Computed values

| Formula | Space group | Method | Remark | Energy of formation [eV per atom] | expt. |
|---|---|---|---|---|---|
| RbClF2 | P63/mmc | r2SCAN | - | -1.81 | - |
| Fe2Pt3Ni2 | C2/m | MACE-MPA-0 (machine-learned potential) | - | -0.15 | - |
| AlNb2Zr | Cmcm | r2SCAN | - | -0.22 | - |
| orthorhombic SrPbO3 | Pnma | PBE | - | -1.70 | formation enthalpy = -949.4 kJ/mol, or -1.968 eV/atom (powder, 298.15 K, isoperibol solution calorimetry in 6M HCl) |
| CoFe4 | C2/m | r2SCAN | - | -0.08 | - |
| GaPd2Zr | Fm-3m | TM | - | -0.74 | - |
| Zn3Y2 | Immm | r2SCAN | - | -0.35 | - |
| Sr3Ga2Si2 | Immm | r2SCAN | - | -0.59 | - |
| FrZnVP6O18 | P1 | r2SCAN+U | - | -2.44 | - |
| B5PAs3Sb | R3m | HSE06 | - | -0.04 | - |
| CuSrSb | P-6m2 | MACE-MPA-0 (machine-learned potential) | - | -0.69 | - |
| Sc4As3S | Cmmm | LDA | doubtful: it includes the strain energy of another functional's geometry | -1.70 | - |
| Ga2Ir2La | I4/mmm | PBEsol | - | -0.70 | - |
| NiK4P2S8 | P-1 | r2SCAN+rVV10 | - | -0.98 | - |
| MoMnCu6 | P-6m2 | MACE-MPA-0 (machine-learned potential) | not the ground state | 0.22 | - |
| allabogdanite (Fe2P) | Pnma | r2SCAN | - | -0.32 | Fe2P (P-62m): formation enthalpy = -39 kcal/mol (298 K) |
| AlRhMnNb | F-43m | HSE06 | - | -0.35 | - |
| Nb2Co3Al | Cmmm | OFR2 | doubtful: it includes the strain energy of another functional's geometry | -0.21 | - |
| HfAg2Br5Cl | Cm | PET-OMAD-S+D3(BJ) (machine-learned potential) | - | -1.13 | - |
| MoPaBiO6 | P-31c | r2SCAN | - | -2.42 | - |
| GaBiCa2O6 | P21/c | r2SCAN | - | -2.21 | - |
| Zn6S3SeTe2 | P3m1 | r2SCAN+rVV10 | - | -0.76 | - |
| NaCuSO4F | C2/c | r2SCAN | - | -1.69 | - |
| Tl3MnSc3S8 | R-3m | r2SCAN | - | -1.39 | - |